Calculated properties

compound & space group & case & theory & remark & magnetic moment [μB/atom] & experiment \\
\hline
LaFeZn11 & C2/m & - & DFT-r2SCAN & - & 0.0 & - \\
TaRe & Pm-3m & - & DFT-r2SCAN & - & 0.0 & - \\
Ni$_2$PtO$_4$ & Imma & - & r²SCAN+U & - & 0.0 & - \\
Tb2MgGe2 & P4/mbm & - & DFT-PBEsol & 4f moments left out & 0.0 & - \\
BiTe & Pm & - & r²SCAN+rVV10 & - & 0.0 & - \\
Ba$_6$Nb$_5$S$_{17}$ & P1 & - & r²SCAN+rVV10 & - & 0.0 & - \\
YCo$_4$Ga & F-43m & - & DFT-r2SCAN & - & 1.1 & YCo4Ga (alloy, P6/mmm): saturation moment per atom = 0.7167 μB (4 K, magnetisation to 9 T) \\
CaCu5-type LaNi$_5$ & - & - & MS2 & - & 0.3 & - \\
Co$_3$PtCu$_2$ & Amm2 & on the lattice of Co3NiCu2 & DFT-HSE06 & - & 1.1 & - \\
ZrMn$_2$Zn$_3$ & P4/mmm & - & DFT-PBEsol & not the ground state & 1.0 & - \\
InNb$_4$O$_5$F & P4/mmm & - & DFT-r2SCAN & - & 0.0 & - \\
CrIr$_{2}$Ti & I4/mmm & - & DFT-r2SCAN & - & 0.0 & - \\
La10Si8O3 & P6/mmm & - & DFT-r2SCAN & - & 0.0 & - \\
Zr$_3$WN$_6$ & Cmc2$_1$ & - & DFT-HSE06 & - & 0.0 & - \\
Mg$_2$BeSi$_3$N$_6$ & P1 & - & DFT-r2SCAN & - & 0.0 & - \\
double perovskite La$_2$CuRhO$_6$ & - & - & DFT-r2SCAN & - & 0.2 & - \\
PoTe$_2$ & P-3m1 & - & HSE06+D3 & - & 0.0 & - \\
LaMn2SiC & Cmcm & - & DFT-r2SCAN & - & 0.0 & - \\
Ag$_4$Zn$_7$Al$_4$GeTe$_{16}$ & P-4 & - & HSEsol & - & 0.0 & - \\
MnNi5Pd2 & I4/mmm & - & DFT-PBEsol & - & 0.8 & - \\
RbBaUBr$_6$ & P-31c & - & r²SCAN+U & - & 0.3 & - \\
Tl3ThNp2Te6 & C2/m & - & r²SCAN+rVV10 & - & 0.0 & - \\
ReTe$_2$Cl$_{12}$ & P-1 & -2.4% uniaxial strain along [001] & DFT-HSE06 & - & 0.2 & - \\
Li$_{12}$Fe$_4$TaO$_3$(HPO$_4$)$_3$(PO$_4$)$_4$(OH) & P1 & - & r²SCAN+U & the magnetic order is undecided & 0.0 & - \\